First-principles data

Formula, Symmetry, System, Method, Remark, Result, measured
La3Si6N11, "P4bm, no. 100", -, HSE, -, calculated energy band gap 4.28 eV, -
AlB2-type magnesium diboride, "P6/mmm, no. 191", -, PET-OMat-S (machine-learned potential), without LO-TO splitting, highest phonon wavenumber at q = 0 (without LO–TO splitting) 687 cm^-1, -
Ti3CN2, "P-3m1, no. 164", -, PET-OMat-S (machine-learned potential), -, mean atomic volume 9.8 Å3/atom, -
SrCaSiSe2S2, "Pnma, no. 62", -, r²SCAN, -, calculated smallest valence-to-conduction band separation at the same k-point 3.09 eV, -
UZr2C3, "Immm, no. 71", -, r²SCAN, -, "electrical resistivity due to phonon scattering at room temperature in the direction of highest conductivity, calculated with r²SCAN 11.35 micro-ohm cm; r2SCAN electrical resistivity anisotropy ratio (max/min) 2.06; ρph(77 K) from Ziman's formula with r2SCAN 1.04 micro-ohm cm; r2SCAN phonon-limited TCR at room temperature 0.463 % per K; Drude mean free time of electrons at room temperature from the r2SCAN functional 20.1 fs; plasma energy ħω_p (r2SCAN) 3.95 eV", -
double perovskite Ba2YBiO6, Fm-3m, -, GGA-PBE, -, mean atomic volume 16.3 Å3/atom, volume = 15.73 Å³/atom (diffraction)
Na2Nb3Tc3Te6, "P-6, no. 174", -, r²SCAN, -, formation energy from the elements -0.60 eV atom⁻¹, -
Zr5NiSn3, "P6_3/mcm, no. 193", -, r²SCAN, -, mean atomic volume 21.0 Å3/atom, -
CdP4 (cadmium tetraphosphide), "P2_1/c, no. 14", -, r²SCAN+rVV10, -, calculated energy band gap 0.51 eV, band gap = 0.91 eV
"WS2 grown at 960 °C with anion share 0.85, incorporating 5% MoS2 and 10^20.46 niobium atoms per cm³", -, -, HSE06 defect energies with mass action, -, log₁₀ of the hole density in cm⁻³ 20.46; supersaturation Δμ -0.0782 eV, -
BaCO3 (barium carbonate), "P4_12_12, no. 92", -, r²SCAN, -, D_calc 4.36 g cm⁻³; E_hull (compound itself excluded from the hull) 44 meV atom⁻¹; cohesive energy Ec 6.04 eV atom⁻¹, "BaCO3 (witherite, Pnma): density = 4.3 g/cm³"
HfZrO4 (hafnium zirconate), "Pc, no. 7", -, RPBE, doubtful: it includes the strain energy of another functional's geometry, formation energy from the elements -3.23 eV atom⁻¹, -
ScAlAs2, "P3m1, no. 156", -, WC, -, electron effective mass m* 0.71 m₀, -
Cd3HgSe4, "P3m1, no. 156", "Al-for-Cd substitution (AlCd) (site 1 of 3), 1 out of 12", PBE+D3, doubtful: it includes the strain energy of another functional's geometry, energy of substitution 0.02 eV, -
"zinc-doped GaSb with a dopant concentration of 10^19.95 cm⁻³, annealed at 400 °C after growth at 700 °C, an anion share of 0.7 and a hydrogen partial pressure of 10^−1 bar", -, -, HSE (33% exact exchange) defect energies in mass action, -, log₁₀ of the hole density in cm⁻³ 19.95; decimal logarithm of the compensation charge density in cm⁻³ 16.48; supersaturation Δμ -0.371 eV, -
Ti2ReGe2, P4/mbm, no spin, r²SCAN, -, formation energy from the elements -0.53 eV atom⁻¹, -